r2SCAN+rVV10, from the optical spectrum run on YTe3 [Cmcm] finished: Drude plasma energy ħω_p = 5.96 eV
DFT (LDA) run on YPd2Sn [Fm-3m] finished: atomic volume = 18.2 Å^3/atom; vs observed: volume 18.81 Å³/atom (diffraction)
PBE+D3(BJ) run on niobium tin sulfide (NbSnS₄) [C2/m, No. 12], ultrathin sheet, 1L finished: energy of cleavage = 0.42 J/m²
rSCAN run on BeZnS2 [P3m1], +2% uniaxial strain along [0001], other dimensions held finished: theoretical minimum direct band gap = 3.593 eV
r2SCAN+rVV10 run on thorium platinum chloride (Th₃Pt₂Cl₂) [P3̄m1, No. 164] finished: magnetic moment per atom = 0.00 μ_B/atom
DFT-r2SCAN run on rhombohedral CsPbF₃ finished: theoretical direct band gap = 4.11 eV
G0W0 with the Bethe-Salpeter equation (from r2SCAN) run on K2ZrGe2O7 [C2/c] finished: theoretical Eg^opt (G0W0+BSE) = 5.94 eV, G0W0-BSE energy of the first direct exciton = 5.97 eV, theoretical Eb of the optical-gap exciton = 0.93 eV
SevenNet-0 (machine-learned potential) run on tantalum oxide (Ta₂O₅) [Pmm2, No. 25] (remark: doubtful) finished: atomic volume = 12.8 Å^3/atom; vs observed: Ta2O5 (Pmmm): volume 12.73 Å³/atom (diffraction)
LDA run on (111)-oriented silicon with 66.7% N and 33.3% Br surface coverage at −2% strain (remark: counted from the hydrogen-terminated face) finished: surface stress change = 3.68 N/m
r2SCAN+U run on sodium iron oxide (Na₃Fe₆O₁₀) [C2/c, No. 15] finished: atomic volume = 10.8 Å^3/atom
DFT-r2SCAN run on niobium zirconium titanium nitride (NbZr₂TiN₄) [P4/mmm, No. 123] finished: C33 = 564.0 GPa, C44 = 134.6 GPa, Poisson's ratio (Voigt–Reuss–Hill average) = 0.257, polycrystalline longitudinal elastic wave velocity vl = 8.415 km/s, polycrystalline shear wave velocity = 4.813 km/s, elastic Debye temperature θD = 712.6 K
DFT-r2SCAN run on scandium indium sulfide (ScInS₂) [R3̄m, No. 166] finished: theoretical band gap = 0.62 eV
PET-OMat-S (machine-learned potential) run on Ti [P6/mmm], -1% biaxial strain in the (0001) plane finished: lowest q = 0 optical phonon frequency ν_opt (minus sign if imaginary) = 84.12 1/cm
DFT-r2SCAN run on Mg2Ti3F15 [P2/m] finished: atomic volume = 15.0 Å^3/atom
DFT-r2SCAN run on Pd₃Pt₄Cu₄ intermetallic [R3̄m, No. 166] (remark: the magnetic order is undecided) finished: maximum local magnetic moment = 0.39 μB, volume magnetization μ0M = 0.06 T, spin polarization ratio at the Fermi energy (absolute value) = 22 %, energy of the lowest non-ferromagnetic order relative to the ferromagnetic state = -0.5 meV per magnetic atom
DFT-r2SCAN run on MgHg₃ intermetallic [Pm3̄m, No. 221] finished: density ρ = 11.64 g/cc, atomization energy per atom = 0.84 eV atom⁻¹, DOS(EF) = 0.33 per eV per atom
DFT-PBE run on sodium zinc germanide (Na₂ZnGe) [Cmcm, No. 63] finished: magnetic moment per atom = 0.00 μ_B/atom
DFT-r2SCAN run on Na2SnSi [C2/c] finished: density ρ = 2.96 g/cc, signed distance to the hull of all other phases (positive above) = 65 meV atom⁻¹, atomization energy per atom = 2.64 eV atom⁻¹
DFT-r2SCAN run on Ba2CuRhN2 [Pmmm] finished: ρ(300 K) = 14.6 μΩ-cm
DFT-r2SCAN run on Ba2TiNbO5S [P4mm], wavelength: 633, thickness: 10 finished: b* value = -10, C* = 10, integrated solar absorptance A_sol of an optically flat surface = 72 %, visible light transmittance of a film 10 nm thick = 91 %, width of the photon-energy range with indefinite permittivity = 0.26 eV, difference in %R between polarizations (λ = 633 nm) = 3 points
DFT-PBEsol run on niobium molybdenum carbide (Nb₈MoC₈) [P3̄1m, No. 162] finished: density ρ = 7.92 g/cc, DOS(EF) = 0.50 per eV per atom
DFT-PBEsol run on cubic CsCdBr₃ finished: theoretical minimum direct band gap = 1.105 eV; vs observed: CsCdBr3 (P63/mmc): optical gap 4.1 eV (experimental value quoted from earlier work)
DFT-PBE run on BaY₄In₅ intermetallic [P4/mmm, No. 123] finished: heat of formation = -0.48 eV atom⁻¹
r2SCAN+rVV10 run on zinc indium aluminum sulfide (ZnInAlS₄) [I4̄, No. 82] finished: theoretical band gap = 2.70 eV
DFT-r2SCAN run on terbium nickel arsenide (TbNi₂As₂) [Pnma, No. 62], ISPIN = 1 finished: density ρ = 8.43 g/cc, DOS(EF) = 0.519 per eV per atom
DFT-r2SCAN run on Yb₄Ge₂O [I4/mmm, No. 139] finished: density ρ = 9.06 g/cc, signed distance to the hull of all other phases (positive above) = -1 meV atom⁻¹, atomization energy per atom = 4.16 eV atom⁻¹, DOS(EF) = 2.30 per eV per atom
DFT-PBE run on Ir₃Cu intermetallic [P6̄m2, No. 187] finished: atomic volume = 14.1 Å^3/atom
DFT-HSE06 run on Ni₃TeO₆ [R3, No. 146] finished: theoretical direct band gap = 3.30 eV; vs observed: band gap 2.6 eV (single crystal, optical transmittance)
r2SCAN+rVV10 run on CsAuP [C2/m] finished: density ρ = 6.83 g/cc, signed distance to the hull of all other phases (positive above) = 47 meV atom⁻¹, atomization energy per atom = 3.26 eV atom⁻¹
vdW-DF2 run on SnCdS2 [P-6m2] (remark: doubtful: the gap is so narrow that the bands may be inverted) finished: hole eff. mass (directional harmonic avg.) = 0.919 mₑ
DFT-PBEsol run on scandium magnesium germanide (ScMgGe) [P6₃/mmc, No. 194] finished: lowest q = 0 optical phonon frequency ν_opt (minus sign if imaginary) = 101.3 1/cm
DFT-r2SCAN run on actinium tantalum oxide (AcTaO₄) [P2₁/c, No. 14] finished: density ρ = 9.12 g/cc, signed distance to the hull of all other phases (positive above) = 13 meV atom⁻¹, atomization energy per atom = 7.33 eV atom⁻¹